| compound | symmetry | case | experiment | theory | remark | result |
|---|---|---|---|---|---|---|
| orthorhombic gadolinium nickelate | - | - | saturation moment per atom 1.5 μB (powder, in a saturating field, 2 K, magnetization to 14 T) | DFT-r2SCAN | - | total magnetic moment per atom 1.60 μ_B/atom |
| CaCuO(AsO4) | P212121 | - | - | DFT-r2SCAN | - | shear modulus 40.1 GPa; E 99.1 GPa; transverse contraction ratio 0.24; D_calc 4.28 g/cm^3; inverse volume compressibility 56.8 GPa; Ranganathan–Ostoja-Starzewski anisotropy index 0.77 |
| Mn2O24P6SnV3 | P1 | - | - | r2SCAN+U | - | elastic stiffness constant C44 62.7 GPa; elastic stiffness constant C55 56.6 GPa; elastic stiffness constant C66 60.2 GPa; elastic stiffness constant C14 0.6 GPa; elastic stiffness constant C15 -1.2 GPa; elastic stiffness constant C16 1.9 GPa |
| amorphous Te0.4As0.38Ge0.22 | - | - | - | r2SCAN with HSE06's shift | a learned potential made the glass; this method failed a lab check: Tauc gap, between like materials | calculated Tauc band gap 0.700 eV |
| AsSeTm | Pnma | - | - | DFT-r2SCAN | - | partial DOS of Tm 5d states at E_F per eV and Tm atom 0.003; partial DOS of As 4s states at E_F per eV and As atom 0.003; partial DOS of As 4p states at E_F per eV and As atom 0.018; partial DOS of Se 4p states at E_F per eV and Se atom 0.002 |
| IF3 | Pnma | - | - | r2SCAN+rVV10 | - | shear modulus 11.4 GPa; E 29.5 GPa; transverse contraction ratio 0.30; D_calc 4.67 g/cm^3; inverse volume compressibility 22.2 GPa; Ranganathan–Ostoja-Starzewski anisotropy index 3.3 |
| Cs3TlU2Te6 | C2/m | - | - | r2SCAN+rVV10 | - | local magnetic moment on U 2.26 μ_B |
| Heusler Au2CeIn(100) surface | - | top layer half a plane of Au, then CeIn | - | DFT-r2SCAN | - | surface energy 1.13 J/m2 |